Measured properties

- V2Zn4O9 (P21, 60 atoms per cell, diffraction): unit cell volume (measured) 730.5 Å³, or 12.17 Å³ per atom
- C5H11O6N (P1, 23 atoms per cell, 120 K, diffraction): unit cell volume (measured) 198.3 Å³, or 8.62 Å³ per atom
- PrIO (P4/nmm, Z = 2, diffraction): unit cell volume (measured) 153 Å³, or 25.49 Å³ per atom
- Sb2Se2S (Pnma, Z = 4, 300 K, powder XRD): unit cell volume (measured) 530.6 Å³, or 26.53 Å³ per atom
- Gd2O3 (Ia-3, 80 atoms per cell, powder XRD): unit cell volume (measured) 1260 Å³, or 15.75 Å³ per atom
- RbBS2 (R-3c, hexagonal axes, Z = 18, diffraction): unit cell volume (measured) 1907 Å³, or 26.48 Å³ per atom
- Na2Cu7Se4Cl4O14 (P-1, Z = 1, 293 K, diffraction): unit cell volume (measured) 469.3 Å³, or 15.14 Å³ per atom
- SmPdTl (Fe2P type, P-62m, 9 atoms per cell): unit cell volume (measured) 201.8 Å³, or 22.42 Å³ per atom
- Dy (P63/mmc, 2 atoms per cell, 49 K, diffraction): unit cell volume (measured) 63.05 Å³, or 31.53 Å³ per atom
- PtAs2 (pyrite, Pa-3, Z = 4): unit cell volume (measured) 212.4 Å³, or 17.70 Å³ per atom
- ZrC (B1 (NaCl), Fm-3m, Z = 4, 298 K): unit cell volume (measured) 104 Å³, or 13.00 Å³ per atom
- EuRu4B4 (LuRu4B4 type, I41/acd, Z = 8): unit cell volume (measured) 840.5 Å³, or 11.67 Å³ per atom
- NaTaO3 (cubic perovskite, Pm-3m, 5 atoms per cell, 893 K, powder neutron diffraction): unit cell volume (measured) 60.76 Å³, or 12.15 Å³ per atom
- C10H9NO2Se (P-1, Z = 2, 298 K, diffraction): unit cell volume (measured) 483.1 Å³, or 10.50 Å³ per atom
- RbFeF3 (perovskite, Pm-3m, Z = 1): unit cell volume (measured) 72.72 Å³, or 14.54 Å³ per atom
- CeRh2As2 (tetragonal CaBe2Ge2-type, P4/nmm, Z = 2, x-ray diffraction with Rietveld refinement): unit cell volume (measured) 180.6 Å³, or 18.06 Å³ per atom
- GdCu5 (P6/mmm, 6 atoms per cell, X-ray diffraction): unit cell volume (measured) 89.99 Å³, or 15.00 Å³ per atom
- NdSF (P4/nmm, Z = 2, X-ray diffraction): unit cell volume (measured) 106.9 Å³, or 17.81 Å³ per atom
- CHF (P-1, Z = 12, 293 K, diffraction): unit cell volume (measured) 365.7 Å³, or 10.16 Å³ per atom
- Fe3Si (Fm-3m, Z = 4, diffraction): unit cell volume (measured) 180.8 Å³, or 11.30 Å³ per atom
- RbYSe2O6 (Pnma, 40 atoms per cell, 298 K, diffraction): unit cell volume (measured) 693.3 Å³, or 17.33 Å³ per atom
- Fe2O3 (hematite, R-3c, hexagonal axes, Z = 6, powder XRD Rietveld): unit cell volume (measured) 303.5 Å³, or 10.12 Å³ per atom
- BaOs4Sb12 (filled skutterudite, Im-3, Z = 2): unit cell volume (measured) 813.5 Å³, or 23.93 Å³ per atom
- Mn2O3 (Ia-3, 80 atoms per cell, diffraction): unit cell volume (measured) 833.2 Å³, or 10.42 Å³ per atom